Within r2SCAN+rVV10, FeIn2SiSe6 in C2, no. 5 is found to have a net magnetic moment of 0.00 μB per atom.
Within AM05, the (110) surface of Cs2AgFeCl6 in Fm-3m (10.7 Å film) (remark: not the ground state; doubtful: the smearing may have much effect on the result) is found to have a net magnetic moment of 0.50 μB per atom.
Within r2SCAN meta-GGA, Ca3Ac2PuN6 in C2/m, no. 12 is found to have a net magnetic moment of 0.00 μB per atom.
Within AM05, Na3MnH6 in R-3, no. 148 (-3.6% biaxial (11-20) strain at constant perpendicular cell length) is found to have a net magnetic moment of 0.20 μB per atom.
TlHg3Cd3GeAs3Se12 in R3, no. 146 was studied in r2SCAN+rVV10, where its net magnetic moment equals 0.00 μB per atom.
CsAgF2 in P4/mmm, no. 123 was studied in r2SCAN meta-GGA, where its net magnetic moment equals 0.00 μB per atom.
Within HSE06 hybrid DFT, Nb3CrC4 in Pm-3m, no. 221 is found to have a net magnetic moment of 0.29 μB per atom.
Sr4YTi3O12 in Im-3m, no. 229 was studied in r2SCAN meta-GGA, where its net magnetic moment equals 0.05 μB per atom.
Within GGA-PBEsol, a (110)-oriented slab of Ir4Co5 (slab thickness ca. 11 Å, Miller indices {100} in the underlying cubic lattice, Ni substitution at the outermost Co positions) is found to have a net magnetic moment of 0.49 μB per atom.
CsKPaBr6 in P-31c, no. 163 was studied in r2SCAN+rVV10, where its net magnetic moment equals 0.11 μB per atom.
Within r2SCAN+rVV10, Co5Al2Te3 in P63mc, no. 186 (remark: the magnetic order is undecided) is found to have a net magnetic moment of 0.38 μB per atom.
Within r2SCAN+rVV10, Cd3In2S6 in R3 is found to have a net magnetic moment of 0.00 μB per atom.
Ir5Co3 in P4/mmm, no. 123 was studied in PBEsol+SOC, where its net magnetic moment equals 0.45 μB per atom.
Within r2SCAN+U, Na2VO(SO4)2 in P212121, no. 19 is found to have a net magnetic moment of 0.07 μB per atom.
SiC4H8Br4 in P-421c, no. 114 was studied in r2SCAN meta-GGA, where its net magnetic moment equals 0.00 μB per atom.
Li3RhO4 in Cmmm, no. 65 was studied in PBEsol+SOC, where its net magnetic moment equals 0.00 μB per atom.
Within r2SCAN+U, LiTl2MoF6 in Fm-3m, no. 225 is found to have a net magnetic moment of 0.30 μB per atom.
GdB12 in Fm-3m was studied in r2SCAN meta-GGA, where its net magnetic moment equals 0.00 μB per atom.
FeGaO3 in P63/mmc, no. 194 (spin spiral with a rotation angle of 90°) was studied in GGA-PBEsol, where its net magnetic moment equals 0.00 μB per atom. Measurements on FeGaO3 (orthorhombic Pc2_1n, Pna21) find a saturation moment per atom of 0.09 μB (ceramic, 5 K, vibrating sample magnetometry).
Ni3RuPt12 in P4/mmm, no. 123 was studied in r2SCAN meta-GGA, where its net magnetic moment equals 0.52 μB per atom.
Within r2SCAN+U, MnPt3O4 in Pm-3n, no. 223 is found to have a net magnetic moment of 0.00 μB per atom.
ZnS in P6222, no. 180 was studied in r2SCAN+rVV10, where its net magnetic moment equals 0.00 μB per atom.
Ti3Rh4Al8 in Fm-3m was studied in r2SCAN meta-GGA, where its net magnetic moment equals 0.00 μB per atom.
Within r2SCAN meta-GGA, AgPdP2O7 in C2 is found to have a net magnetic moment of 0.00 μB per atom.